DFT results

crystal	space group	case	experiment	functional	remark	result
Na$_4$MoFe$_2$As$_4$	I-42m, #121	-	-	r2SCAN+rVV10	-	ΔE$_f$ -0.4 eV atom⁻¹
Cs$_2$NbClF$_6$	Fmm2, #42	-	-	r2SCAN+rVV10	-	crystal density 3.24 g/cm3; formation energy with respect to competing phases 60 meV atom⁻¹; cohesion energy 4.67 eV atom⁻¹
Tl$_3$MoO$_4$(HSeO$_3$)·2H$_2$O	P1, #1	-	-	DFT-HSE06	-	computed minimum direct band gap 4.30 eV; bandgap calculated with spin–orbit coupling (SOC) 4.13 eV
Bi4TaO8Cl	P4/mmm	-	-	DFT-r2SCAN	-	crystal density 9.26 g/cm3; formation energy with respect to competing phases 67 meV atom⁻¹; cohesion energy 4.70 eV atom⁻¹
KTlAlF$_5$	P-6m2, #187	-	-	DFT-r2SCAN	-	magnetic moment 0.0 μ_B/atom
wurtzite zinc monosulfide	-	+1% uniaxial strain along [0001], other dimensions held	unstrained ZnS (2H, P63mc): band gap 3.91 eV (2 K, gap at Gamma)	DFT-r2SCAN	-	computed band gap 2.8 eV
MgSnF6	R-3	-	-	r2SCAN+rVV10	-	computed hydrostatic band-gap deformation potential (∂E$_g$/∂ ln V) -0.63 eV; pressure coefficient of the energy gap (dE_g/dp) 24.7 meV per GPa; computed derivative of the smallest direct bandgap with respect to ln V -1.14 eV
ScI$_2$Cl	Immm, #71	-	-	r2SCAN+rVV10	-	ΔE$_f$ -1.7 eV atom⁻¹
fcc lanthanum metal	Fm-3m, #225	-	volume 37.30 Å³/atom (diffraction)	PET-OMAD-S (machine-learned potential)	-	atomic volume 34 A^3/atom
K4P2S6	C2/m	-	-	DFT-r2SCAN	-	atomic volume 29 A^3/atom
BeCN$_2$	R-3c, #167	-	-	DFT-r2SCAN	-	atomic volume 10 A^3/atom
KLuCdTe3	Cmcm	-	-	r2SCAN+rVV10	-	crystal density 5.95 g/cm3; formation energy with respect to competing phases 30 meV atom⁻¹; cohesion energy 3.58 eV atom⁻¹
K$_5$AgAs$_2$	P6$_3$/mmc, #194	-	-	DFT-HSE06	-	computed band gap 1.0 eV
BaAg2CdSb2	R-3m	-	-	r2SCAN+rVV10	-	cohesion energy 2.94 eV atom⁻¹; electronic density of states at the Fermi level N(E$_F$) 0.457 per eV per atom
(11-20)-oriented Li$_2$Si surface	R-3m, #166	8.6 Å film	-	PBE+D3(BJ)	-	density of states within about 0.2 eV of the Fermi energy 0.183 states/eV per atom
Cs$_4$AsI	P2$_1$/m, #11	-	-	DFT-HSE06	-	computed band gap 0.9 eV
K$_2$Pb$_2$S$_3$	I2$_1$3, #199	-	-	DFT-PBEsol	-	computed band gap 1.5 eV
MgPdAl	P-62m, #189	-	-	DFT-r2SCAN	-	hyperbolic window width ΔE 0.00 eV; C* 14; lightness in CIE L*a*b* colour space 86; colour coordinate a* 0.00; b* 14; lowest plasma energy E$_p$ over electric-field directions 4.87 eV
VNbN$_2$	P-6m2, #187	-	-	DFT-PBEsol	doubtful	phonon-limited in-plane resistivity ρ$_{ab}$ at 300 K 26.98 μΩ-cm; c-axis electron-phonon resistivity at 300 K 44.80 μΩ-cm; electron-phonon interaction constant lambda 0.099; electron mean free path at 300 K 19.78 nm
beryllium difluoride	Fm-3m, #225	-	BeF2 (P6222): volume 12.43 Å³/atom (diffraction)	DFT (LDA)	-	atomic volume 7 A^3/atom
LiMgPtSb	F-43m, #216	-	-	DFT-PBE	-	atomic volume 17 A^3/atom
CdInGaTe$_4$	I-4, #82	-	-	DFT (LDA)	-	atomic volume 31 A^3/atom
ThNBr	P4/nmm	-	-	HSE06+D3	-	magnetic moment 0.0 μ_B/atom
Rb$_2$SnS$_2$	Pm, #6	-	-	r2SCAN+rVV10	-	atomic volume 34 A^3/atom
lutetium orthoniobate	I4$_1$/amd, #141	-	-	DFT-r2SCAN	-	maximum phonon frequency ω$_{max}$ at the Gamma point (no NAC) 917 cm⁻¹; phonon frequency ω of the strongest Raman-active mode with 120 < ω < 400 cm⁻¹ 309 cm⁻¹; Raman efficiency of the most intense line between 120 and 400 cm⁻¹ 240.7 10⁻⁹ per cm and steradian; total Raman efficiency S$_{tot}$ in the 120–400 cm⁻¹ window without LO lines 359.2 10⁻⁹ per cm and steradian; integrated intensity of the strongest Raman peak between 120 and 400 cm⁻¹ relative to the total above 50 cm⁻¹ (LO modes excluded) 27 %
Tl$_2$HgSnSe$_4$	I-42m, #121	-	-	r2SCAN+rVV10	-	magnetic moment 0.0 μ_B/atom
BaW3P3	P63/m	-	-	DFT-r2SCAN	-	crystal density 8.54 g/cm3; cohesion energy 5.64 eV atom⁻¹; electronic density of states at the Fermi level N(E$_F$) 0.649 per eV per atom
K$_3$AgBr$_4$	Pm-3m, #221	-	-	HSE06 under pressure (with r2SCAN+rVV10's cells and pressures)	-	volume deformation potential a$_V$ of the HSE06 gap 0.58 eV; derivative of the minimum direct HSE06 bandgap with respect to ln V -1.46 eV
OsLa4I5	C2/m, No. 12	-	-	DFT-r2SCAN	-	crystal density 5.73 g/cm3; cohesion energy 4.41 eV atom⁻¹; electronic density of states at the Fermi level N(E$_F$) 0.57 per eV per atom
TiMoN	I4$_1$md, #109	-	-	DFT-r2SCAN	without LO-TO splitting	highest phonon wavenumber at q = 0 (without LO–TO splitting) 614 cm⁻¹
AlB$_2$P$_2$As	I-4m2, #119	+1.5% uniaxial strain along [001], other dimensions held	-	WC	-	strain-induced change in total energy 2.391 meV atom⁻¹; uniaxial stress σ (positive in tension) 3.663 GPa
cubic stannous telluride	-	-	shear modulus 20.8 GPa (isotropic average of measured elastic constants), Young's modulus 51.2 GPa (ultrasonic pulse echo), C11 109.3 GPa (298 K), C12 2.1 GPa (298 K), C44 11.72 GPa (298 K)	PET-OMAD-S (machine-learned potential)	-	VRH shear modulus G 21.67 GPa; aggregate Young's modulus Y (VRH) 55.76 GPa; second-order elastic constant C$_{11}$ 123.2 GPa; second-order elastic constant C$_{12}$ 3.70 GPa; second-order elastic constant C$_{44}$ 9.21 GPa; highest Γ-point phonon frequency of the simulation cell 77.02 cm⁻¹